Calculated properties

When Rb at the Cs position in Cs2RuCl6 [#225] (on 1 of 8 sublattice sites) is calculated with M06-SX (remark: doubtful), the computed widest gap near the Fermi level is 2.157 eV.

When Au at the Ga position in 2H β-GaSe (on 1 of 16 sublattice sites) is calculated with HSE06+D3(BJ), the computed widest gap near the Fermi level is 0.646 eV. When undoped GaSe (P63/mmc) is measured, the band gap is 2.0 eV.

We ran r²SCAN on Si at the P position in In2Al2PAs3 [#115] (on 1 of 4 sublattice sites) and found that its computed widest gap near the Fermi level is 1.190 eV and its computed gap between filled and empty levels is 0.000 eV.

When a neutral Te-on-S antisite (site 1 of 3) in Zn5S3Te2 [Cm] (30-atom cell) is calculated with HSE06, the computed widest gap near the Fermi level is 1.244 eV and the computed gap between filled and empty levels is 1.244 eV.

When Nb at the Si position (site 2 of 4) in SiO2 [#1] (on 1 of 16 sublattice sites) is calculated with optB88-vdW, the computed widest gap near the Fermi level is 3.991 eV and the computed gap between filled and empty levels is 0.949 eV. Experiment gives undoped SiO2 (phase not stated) a band gap of 9.0 eV (indirect).

We ran HSE06 on Cr at the Pt position in CuPtF6 [#2] (on 1 of 6 sublattice sites) (remark: doubtful) and found that its computed widest gap near the Fermi level is 2.468 eV.

We ran HSE06 on a neutral H interstitial in Cd2BiAsO6 [#36] (40 atoms per supercell) and found that its computed widest gap near the Fermi level is 3.511 eV and its computed gap between filled and empty levels is 0.000 eV.

When Rh substituting for Ni in Ba3NiO4 [R-3c] (1 in 4) is calculated with DD-r2SCANH (remark: doubtful: the moment doesn't fit the electron count, so bands are partly filled on this k-mesh), the computed widest gap near the Fermi level is 2.066 eV, the computed gap between filled and empty levels is 0.000 eV, the net spin moment of the cell is 6 μB and the largest spin moment on one atom is 1.578 μB.

When HfZr2S6 [R-3] is calculated with DSH, the computed widest gap near the Fermi level is 1.949 eV and the computed gap between filled and empty levels is 1.949 eV.

When Pb at the In position in In2V2O7 [#12] (25% Pb-doped) is calculated with GGA-PBEsol, the computed widest gap near the Fermi level is 0.926 eV and the computed gap between filled and empty levels is 0.000 eV.

We ran r2SCAN+D3(BJ)-ATM on akimotoite (MgSiO3) [R-3] and found that its computed widest gap near the Fermi level is 7.188 eV and its computed gap between filled and empty levels is 7.188 eV. Experimentally, MgSiO3 (enstatite, Pbca) has a band gap of 8.8 eV (300 K, normal-incidence specular reflectance).

We ran DD-RSH-CAM on Ga at the vanadium position in tetragonal LaVO4 (on 1 of 6 sublattice sites) and found that its computed widest gap near the Fermi level is 2.934 eV, its computed gap between filled and empty levels is 0.000 eV, its net spin moment of the cell is 2 μB and its largest spin moment on one atom is 0.486 μB. When undoped LaVO4 (monoclinic monazite, P21/c) is measured, the band gap is 3.4 eV (powder, 300 K, diffuse reflectance).

When a neutral Ar interstitial in ZnIn3AsSe4 [#1] (36 atoms per supercell) is calculated with HSE06, the computed widest gap near the Fermi level is 1.584 eV and the computed gap between filled and empty levels is 1.584 eV.

When Ga at the N position in pyrite-type GeN2 [#205] (on 1 of 16 sublattice sites) is calculated with r²SCAN, the computed widest gap near the Fermi level is 0.694 eV and the computed gap between filled and empty levels is 0.000 eV.

We ran LDA on the neutral Cd vacancy (next to 4 S) in Cd2Zn2S3Te [#6] (32 atoms per supercell) and found that its computed widest gap near the Fermi level is 1.165 eV and its computed gap between filled and empty levels is 0.000 eV.

When Ga at the In position in InAl3As2Sb2 [#8] (on 1 of 4 sublattice sites) is calculated with evGW@r2SCAN, the computed widest gap near the Fermi level is 1.332 eV and the computed gap between filled and empty levels is 1.332 eV.

When K4H3Cl [Cmmm] is calculated with GW (G₀W₀@r2SCAN), the computed widest gap near the Fermi level is 6.451 eV and the computed gap between filled and empty levels is 6.451 eV.

We ran HSE06 on MgIn2GeO6 [#146] and found that its computed widest gap near the Fermi level is 3.759 eV and its computed gap between filled and empty levels is 3.759 eV.

We ran DD-r2SCANH on Ca2NbN3 [Cmc21] and found that its computed widest gap near the Fermi level is 4.427 eV and its computed gap between filled and empty levels is 4.427 eV.

We ran HSE06 on the neutral Ba vacancy in Ba2PbB6O12 [#148] (42 atoms per supercell) and found that its computed widest gap near the Fermi level is 3.449 eV and its computed gap between filled and empty levels is 3.449 eV.

When CdZnGeSe4 [I-4] is calculated with HSE06, the computed widest gap near the Fermi level is 1.854 eV and the computed gap between filled and empty levels is 1.854 eV.

We ran HISS on Mg at the Al position in YAlGeO5 [#55] (on 1 of 4 sublattice sites) and found that its computed widest gap near the Fermi level is 4.093 eV, its computed gap between filled and empty levels is 2.834 eV, its net spin moment of the cell is 1 μB and its largest spin moment on one atom is 0.455 μB.

We ran WC on Li3CuCl4 [#160] and found that its computed widest gap near the Fermi level is 2.022 eV and its computed gap between filled and empty levels is 2.022 eV.

When P at the Al position in delafossite CuAlO2 [#166] (on 1 of 16 sublattice sites) is calculated with r²SCAN, the computed widest gap near the Fermi level is 1.737 eV and the computed gap between filled and empty levels is 1.737 eV.